{"formula": "TaZn2", "sg": "P63/mmc", "case": "(11-20) surface, ending in Zn over Ta2Zn2", "xc": "r²SCAN", "surface relaxation Δz of the outer Zn atoms (relative to the slab center, outward positive) [Å]": 0.00}
{"formula": "CrCu7", "sg": "Fm-3m", "case": "V substituting for Cr, 1 in 4", "xc": "PBEsol+DMFT", "largest local d moment surviving at long times in the paramagnet [μ_B]": 4.042, "max. d-shell μ_inst [μ_B]": 4.162}
{"formula": "Y2N", "sg": "R-3m", "xc": "PET-OMat-S (machine-learned potential)", "wavenumber of the lowest-lying optical phonon at the Brillouin zone centre (negative if imaginary) [cm⁻¹]": 130.0}
{"formula": "SrGaSn", "sg": "P6_3/mmc", "xc": "HSE06 + spin-orbit coupling", "intrinsic Seebeck coefficient along the a axis at 300 K [μV/K]": -1, "intrinsic Seebeck coefficient along the a axis at 600 K [μV/K]": -10, "intrinsic Seebeck coefficient along the a axis at 900 K [μV/K]": -23, "Sc (undoped, 300 K) [μV/K]": -8, "Sc (undoped, 600 K) [μV/K]": -21, "Sc (undoped, 900 K) [μV/K]": -31}
{"formula": "CaF2-type nickel disilicide", "xc": "r²SCAN", "atomic volume [Å³ per atom]": 13.0, "lab value": "volume 13.17 Å³/atom (diffraction)"}
{"formula": "Tm2Pd2In", "sg": "P4/mbm", "xc": "r²SCAN", "imaginary part of the interband dielectric function at 3 eV": 10, "imaginary part of the interband dielectric function at 5 eV": 6.4}
{"formula": "FeSb2F12", "sg": "P-1", "xc": "r²SCAN+U+rVV10", "elastic stiffness constant C44 [GPa]": 14.9, "elastic stiffness constant C55 [GPa]": 21.5, "elastic stiffness constant C66 [GPa]": 12.7, "elastic stiffness constant C14 [GPa]": -2.1, "elastic stiffness constant C15 [GPa]": -1.5, "elastic stiffness constant C16 [GPa]": 2.2}
{"formula": "NdBe2BN3H", "sg": "P-62c", "xc": "TASK", "remark": "4f levels left out", "computed difference between the minimum direct gap and the fundamental gap with the TASK functional [eV]": 0.15}